First-principles data

| formula | symmetry | system | functional | average volume per atom [Å³/atom] | experimental value |
|---|---|---|---|---|---|
| Na₂CdHfSe₂Te₂ | Fmm2 | - | MACE-MPA-0 (machine-learned potential) | 35.6 | - |
| calcium-ferrite-type CaGa₂O₄ | - | - | r²SCAN0 | 10.1 | CaGa2O4 (P21/c): volume = 13.29 Å³/atom (diffraction) |
| MgZnCl4 | I-4 | - | r²SCAN | 27.3 | - |
| La12In3Bi | P4/mmm | - | r²SCAN | 32.8 | - |
| Ce3AlTiS7 | P63 | - | r²SCAN | 22.6 | - |
| FrSbBrF₃ | P1̄ | - | r²SCAN | 25.9 | - |
| Tm2Mn12P7 | P-6 | - | r²SCAN | 13.8 | - |
| Sc₅RuGa₂ | Pbam | - | r²SCAN | 19.7 | - |
| GdTbAg₂Se₄ | Cmm2 | - | r²SCAN | 24.9 | - |
| CdHg₄Se₅ | I4̄ | -1.5% biaxial strain in the (001) plane | GGA-PBEsol | 28.6 | - |
| MgLi₂SiTe₄ | I4̄2m | - | PET-OMat-S (machine-learned potential) | 30.8 | - |
| anatase-type ZrO₂ | - | - | r²SCANh | 14.3 | ZrO2 (P21/c): volume = 11.88 Å³/atom (diffraction) |